| Formula | Symmetry | System | Theory | Remark | Result | expt. |
|---|---|---|---|---|---|---|
| Li<sub>2</sub>CuCo<sub>2</sub>O<sub>6</sub> | #12 | - | HSE06 | - | theoretical E<sub>g</sub> 1.37 eV | - |
| CrF<sub>5</sub> (chromium pentafluoride) | #4 | - | r2SCAN+U+rVV10 | - | shear modulus of elasticity 10.2 GPa; Young modulus 24.9 GPa; Poisson's ratio (μ) 0.22; mass density 3.20 g/cm3; B 14.3 GPa; universal elastic anisotropy index 0.56 | - |
| MgIrZn | #74 | - | r2SCAN | - | DOS within ~0.4 eV of E<sub>F</sub> 0.518 states/eV per atom | - |
| Pnma Ca2Sn(001) on Fm-3m SrO(100) | - | - | r2SCAN+rVV10 with HSE06 band edges | - | barrier height for holes going from the film to the substrate 4.26 eV; barrier height for electrons going from the substrate to the film -0.14 eV | - |
| Y<sub>4</sub>Pt<sub>2</sub>In<sub>5</sub> | #10 | - | r2SCAN | - | ħω_p (intraband, unscreened) 3.95 eV; minimum unscreened ħω_p over polarizations 2.93 eV; energy of the lowest-lying plasmon 12.66 eV; plasmonic figure of merit −ε′/ε″ at 633 nm 0.28; solar absorptance at zero transmittance 38 %; daylight transmission at 10 nm thickness 30 % | - |
| LuTa<sub>3</sub>O<sub>9</sub> | #11 | - | r2SCAN | - | B<sub>0</sub> 154 GPa | - |
| Y<sub>2</sub>Mn<sub>3</sub>P<sub>4</sub> | #64 | - | r2SCAN+rVV10 | - | V/N 16.9 Å³/atom | - |
| Sr0.5Ca0.5ZrO3/Ca0.5Pb0.5ZrO3 on KTaO3(001) | - | - | a dielectric-dependent hybrid + spin-orbit coupling | this method failed a lab check: barrier for electrons | barrier height for electrons going from the first layer to the second layer -0.149 eV | - |
| BaCu<sub>2</sub>B<sub>2</sub> | #139 | - | r2SCAN | - | V/N 16.2 Å³/atom | - |
| PtP<sub>2</sub>O<sub>7</sub> (platinum pyrophosphate) | #14 | - | r2SCAN | - | hydrostatic pressure coefficient of the energy gap 41.8 meV/GPa; theoretical band gap volume deformation potential -3.56 eV; theoretical volume deformation potential of the minimum direct band gap -3.56 eV; B 85.3 GPa | - |
| ordered Ca<sub>4</sub>Sb<sub>2.5</sub>As<sub>0.5</sub> | #82 | 121Sb Mössbauer parameters | r2SCAN+rVV10 | - | average Mössbauer isomer shift (IS) referenced to InSb 0.98 mm/s | - |
| δ-manganese orthogermanate | - | - | r2SCAN+U | - | 44 component of the elastic stiffness tensor in Voigt notation 86.3 GPa; 55 component of the elastic stiffness tensor in Voigt notation 40.1 GPa; 66 component of the elastic stiffness tensor in Voigt notation 85.6 GPa | - |
| ZrCrAl<sub>5</sub> | #123 | - | r2SCAN | - | volume scaling exponent of the magnetic moment 1.44; B 96.7 GPa | - |
| WPd<sub>5</sub>Te | #123 | - | MACE-MPA-0 (machine-learned potential) | - | Hill shear modulus 49.67 GPa; polycrystalline Young's modulus (Hill) 132.0 GPa; elastic stiffness constant C<sub>11</sub> 184.6 GPa; elastic stiffness constant C<sub>12</sub> 105.9 GPa; elastic stiffness constant C<sub>13</sub> 102.1 GPa; elastic stiffness constant C<sub>33</sub> 167.0 GPa | - |
| BiInSe<sub>3</sub> | #160 | - | GW (G0W0 from r2SCAN) | - | theoretical E<sub>g</sub>^dir 1.32 eV; QP renormalization factor Z<sub>VBM</sub> 0.76; Z<sub>CBM</sub> 0.79; bandgap calculated with spin–orbit coupling (SOC) 0.74 eV; theoretical smallest same-k valence-to-conduction gap with SOC 0.81 eV | BiInSe3 (alloy, R-3m): band gap 0.85 eV (film, optical) |
| ordered Sr<sub>0.6</sub>Ca<sub>0.4</sub> | #166 | - | r2SCAN | - | cohesive energy per atom 1.90 eV atom⁻¹; mass density 2.22 g/cm3 | - |